First-principles data

DFT-r2SCAN gives Sc2IrPd3Sn4 (P-4m2) a resistivity times mean free path along worst axis of 22.4 ×10⁻¹⁶ Ω m².
DFT-HSE06 predicts that Cs2SrThSe4 (P2/m) has a theoretical band gap of 2.64 eV.
DFT-HSE06 gives the Na2Se2(10-10) surface (P6_3/mmc, hexagonal) (terminated by Na (out of NaSe2) over 2 Se (out of NaSe2) and 2 Na, from the bulk band edges) a surface electron affinity of 2.34 eV.
DFT-r2SCAN predicts that a random solid solution of Fe1.5Cu1.5Sn (P6_3/mmc, hexagonal) has a mean nearest neighbour distances (Fe–Fe) of 2.63 Å, a mean nearest neighbour distances (Fe–Cu) of 2.72 Å, a mean nearest neighbour distances (Fe–Sn) of 2.77 Å, a mean nearest neighbour distances (Cu–Cu) of 2.68 Å and a mean nearest neighbour distances (Cu–Sn) of 2.74 Å.
DFT-PBEsol gives LaCo2B2 (I4/mmm) (-3% biaxial strain in the (001) plane) a lowest optical phonon at the zone centre (negative if imaginary) of 129.9 cm⁻¹, a resistivity from phonons at 300 K (in the basal plane) of 21.59 μΩ cm, a resistivity from phonons at 300 K (along c) of 15.56 μΩ cm, an electron-phonon coupling constant λ of 0.318 and an electrons' mean free path at 300 K of 7.433 nm. Experimentally, unstrained LaCo2B2 (I4/mmm) has a resistivity of 70 μΩ cm (polycrystal, 300 K, DC four-probe).
DFT-r2SCAN predicts that Lu15YO24 (C2, monoclinic) has a strongest infrared line of 285 cm-1, a strongest infrared line's intensity of 4284 km/mol, a total infrared intensity of 29619 km/mol and a highest polar longitudinal frequency of 617 cm-1.
DFT-r2SCAN gives Ca2GeN2 (Cmce) a states at the Fermi level per eV per atom of its element (Ca 3d) of 0.016, a states at the Fermi level per eV per atom of its element (Ge 4s) of 0.014, a states at the Fermi level per eV per atom of its element (Ge 4p) of 0.054 and a states at the Fermi level per eV per atom of its element (N 2p) of 0.039.
DFT-r2SCAN predicts that LaScPd2Zn2 (P-3m1, trigonal) has an electrons per atom (filled shells, La 5d) of 2.3, a band centre from the Fermi level (filled shells, La 5d) of -1.95 eV, an electrons per atom (filled shells, La 4f) of 0.2, a band centre from the Fermi level (filled shells, La 4f) of -1.65 eV, an electrons per atom (filled shells, Sc 3d) of 1.9 and a band centre from the Fermi level (filled shells, Sc 3d) of -2.14 eV.
DFT (LDA) gives CuAg2C3N3S3 (Cm) (+3.6% biaxial strain in the (001) plane, other dimensions held) an energy relative to the unstrained cell of 10.58 meV/atom and a mean in-plane stress, positive in tension of 2.293 GPa.
DFT-HSE06 predicts that Cu2CoO4 (Fd-3m, cubic) has a theoretical band gap of 1.11 eV.
DFT-r2SCAN predicts that Ba4CaAl5Sn (P-6m2, hexagonal) has a theoretical band gap of 0.00 eV.
r2SCAN+rVV10 shifted to the HSE06 gap predicts that BiMnSe2Br (Pnma, orthorhombic) has a refractive index at 589 nm (along a) of 3.25, a refractive index at 589 nm (along b) of 3.65 and a refractive index at 589 nm (along c) of 3.47.
DFT-r2SCAN gives Cu3Au-type Ni3Sn (+2.4% [001] uniaxial strain, lateral dimensions fixed) (remark: doubtful: the average over energy may be far from the value at the Fermi level itself, and can even change the other way) a density of states within about 0.2 eV of the Fermi level of 0.692 states/eV per atom.
DFT-r2SCAN predicts that La3CoCu2 (Pnma, orthorhombic) has a volume of 24.4 Å³/atom.
CCSD(T) embedded in RPA+ predicts that He_i migration in SiO2 (α-quartz, q=0) (remark: this method missed its lab check) has a migration barrier (along [0 0 1]) of 0.27 eV.
DFT-r2SCAN gives aragonite-type LaBO3 a theoretical band gap of 5.25 eV.
DFT-r2SCAN predicts that ScMg2Zr2 (I4/mmm, tetragonal) has a states at the Fermi level per eV per atom of its element (Sc 3d) of 0.75 and a states at the Fermi level per eV per atom of its element (Zr 4d) of 1.48.
DFT-r2SCAN predicts that SrY3In4 (P4/mmm, tetragonal) has a states at the Fermi level per eV per atom of its element (Sr 4d) of 0.35, a states at the Fermi level per eV per atom of its element (Y 4d) of 0.81, a states at the Fermi level per eV per atom of its element (In 5s) of 0.036 and a states at the Fermi level per eV per atom of its element (In 5p) of 0.24.
HSE12s gives WSI4 (P-1, triclinic) a theoretical smallest direct gap of 1.228 eV and a median energy of the optical transitions of 2.834 eV.
DFT-PBEsol predicts that RbKSb2S4 (C2) (+0.8% biaxial strain in the (001) plane) has a lowest optical phonon at the zone centre (negative if imaginary) of 42.53 cm⁻¹.
DFT-HSE06 gives Ag3Ni3PdO8 (C2/m, monoclinic) a theoretical band gap of 0.64 eV.
DFT-HSE06 gives Al on In's site next to Mo on In's site in bixbyite In2O3 (Ia-3) a binding energy (positive if they attract) (Al_In(0) + Mo_In(+3) → Al_In–Mo_In(+3)) of 0.17 eV, a binding energy (positive if they attract) (Al_In(0) + Mo_In(+2) → Al_In–Mo_In(+2)) of 0.10 eV and a binding energy (positive if they attract) (Al_In(0) + Mo_In(+1) → Al_In–Mo_In(+1)) of -0.01 eV.
DFT-HSE06 gives Ga5NP3As (Imm2, orthorhombic) a mean electron effective mass of 0.14 m_e.
DFT-r2SCAN predicts that Sr4AgAu (P4/mmm) (remark: elastically unstable) has an elastic constant (C11) of 28.1 GPa, an elastic constant (C12) of 31.4 GPa, an elastic constant (C13) of 10.4 GPa, an elastic constant (C33) of 48.0 GPa, an elastic constant (C44) of 1.4 GPa and an elastic constant (C66) of 19.3 GPa.